Simulation summary

At the PBEsol level, zincblende MgTe (ε = +2.4% along [110], all other strain components zero) shows a computed minimum direct energy gap of 2.181 eV. Measurements on unstrained MgTe (F-43m) find a band gap of 3.6 eV.